Calculated properties

When hexagonal TiPtAl [P6₃/mmc] ([112̄0] axis strained by +2.4%, remaining dimensions unchanged) is calculated with r2SCAN+SOC, the computed electronic band gap is 0.00 eV.

When monoclinic C₆H₆INO [P2₁] is calculated with HSE06+D3, the computed electronic band gap is 4.49 eV.

When orthorhombic Sr₂YGaS₅ [Cmc2₁] is calculated with r2SCAN, the computed electronic band gap is 2.23 eV.

In experiments on Tl2S (R3), the band gap is 1.12 eV (anti-CdI2-type superstructure, optical absorption). We ran B3LYP on Tl2S [R3] (on the r2SCAN+rVV10 structure) and found that its computed electronic band gap is 1.82 eV.